Si₁₆Sb₁₂Te₄₉S₂₃ glass; r²SCAN+rVV10 (remark: a learned potential made the glass); electronic dielectric constant 9.67; total static dielectric constant 18.5
Cd₅OSe₄ [I4̄m2, #119], at the lattice parameters of Cd₅OS₄; SevenNet-l3i5 (machine-learned potential) (remark: without LO-TO splitting); maximum zone-center phonon frequency (no LO-TO splitting) 384 1/cm
FeB-type MnB [Pnma], spins parallel; PBEsol; average volume per atom 8.1 Å³ per atom [observed: MnB (Pnma): volume = 8.59 Å³/atom (300 K, diffraction)]
monoclinic gadolinium sesquioxide [C2/m, #12]; r²SCAN; net magnetization 0.00 μB/atom
MnTi₂O₄ [I4₁/a, #88]; r²SCAN+U; θCW -77 K
Rb₂CeCl₆ [P3̄m1, #164]; r²SCAN+rVV10 shifted to the HSE06 gap; direct absorption onset at α = 1 μm⁻¹ 3.34 eV; theoretical excess of the optical onset over the energy gap 0.21 eV; direct absorption onset at α = 10 μm⁻¹ 3.40 eV; direct absorption coefficient at 589 nm 0.00 per μm; ideal solar cell efficiency η (thickness L = 0.5 μm, direct absorption) 2.0 %
Mo₂RhPd [P4/mmm, #123]; r²SCAN; imaginary dielectric function ε2 (interband only) at 3 eV 23; imaginary dielectric function ε2 (interband only) at 5 eV 9.0
Hf₃Ru₄Ga [Pmmm, #47]; r²SCAN; average volume per atom 16.0 Å³ per atom
Zr₂V₄Al₃N₃ [C2/c, #15]; r²SCAN; electric field gradient Vzz at Zr 0.46 ×10²¹ V/m²; η of the EFG at Zr 0.32; absolute value of the nuclear quadrupole coupling constant of zirconium 1.98 MHz; highest Zr NQR frequency 0.581 MHz
CmMnAsO [P4/nmm, #129]; r²SCAN; energy above the ground-state hull 0.0 meV/atom; cohesive energy of the solid 5.22 eV per atom; crystal density 9.10 g/cm³; M_tot 0.00 μB per formula unit; formation energy per atom including spin-orbit coupling -2.024 eV per atom
Tl₂AgInF₆ [Fm3̄m, #225]; r²SCAN shifted to the HSE06 gap; direct absorption onset at α = 10 μm⁻¹ 4.85 eV; direct absorption coefficient at 589 nm 0.00 per μm; ideal solar cell efficiency η (thickness L = 0.5 μm, direct absorption) 0.0 %
BaMg₄In [Cmcm, #63]; r²SCAN; imaginary dielectric function ε2 (interband only) at 0.5 eV 58; imaginary dielectric function ε2 (interband only) at 0.75 eV 40; imaginary dielectric function ε2 (interband only) at 1 eV 36; imaginary dielectric function ε2 (interband only) at 1.25 eV 25; imaginary dielectric function ε2 (interband only) at 1.5 eV 22; imaginary dielectric function ε2 (interband only) at 2 eV 22
Ti₄MoN₄ [I4/m, #87]; r²SCAN; modulus of rigidity 177 GPa; modulus of elasticity in tension 436 GPa
SrP₂O₆ (strontium metaphosphate) [C2/c, #15]; r²SCAN; me* along c 0.49 mₑ; electron effective mass along b 0.51 mₑ; effective mass of electrons normal to the (100) plane 0.55 mₑ
ZrTi₅Rh₆ [Cmmm, #65]; r²SCAN + SOC; m_orb(Zr) for M ∥ b -0.004 Bohr magnetons
NbNO₅ [P4/nmm, #129]; PBEsol; electron effective mass m* 0.71 mₑ
SrLa₅In₃ [P6̄2m, #189]; r²SCAN; formation energy per atom -0.50 eV per atom
Ca₃Al₂O₆ (C3A) [I4/mmm, #139], point defect Hᵢ; r²SCAN with HSE06 band edges; (+1/-1) transition level above the valence band 1.65 eV; (+1/-1) transition level below the conduction band 2.56 eV
MgCd₂HgSeTe₃ [Cm, #8]; r²SCAN; frequency of the lowest Γ-point optical mode (negative values denote imaginary frequencies) 24.43 1/cm
FrPH₄ [Cmcm, #63]; r²SCAN; me* along c 0.58 mₑ; electron effective mass along the a axis 0.71 mₑ; electron effective mass along b 2.8 mₑ
AgF₂ (argentic fluoride) [P2₁/c, #14], (001) in-plane biaxial strain of -0.5%; HSE06 (remark: without LO-TO splitting); maximum zone-center phonon frequency (no LO-TO splitting) 474 1/cm
VOF₃ (vanadium trifluoride oxide) [P2₁/c, #14]; r²SCAN + SOC; spin splitting of the valence band 0.00 meV; valence-band spin-splitting constant 0.00 eV Å; conduction band spin-splitting energy 0.00 meV; CB spin-splitting coefficient α 0.00 eV Å
Zn₃CoFe₈O₁₆ [P4̄m2, #115]; r²SCAN, at 300 K with vibrations; V(300 K) from r2SCAN with phonon contributions 10.76 Å³ per atom
Y₆GaP₂S₃ [C2/m, #12]; r²SCAN; intraband plasma frequency 3.21 eV; square root of the mean-square Fermi velocity 5.91 ×10⁵ m/s; figure of merit ρ0λ 29.3 ×10⁻¹⁶ Ω m²; smallest principal plasma frequency 2.96 eV; plasma frequency along the direction where it is highest 3.37 eV; resistivity scaling figure of merit ρλ for the best axis 26.5 ×10⁻¹⁶ Ω m²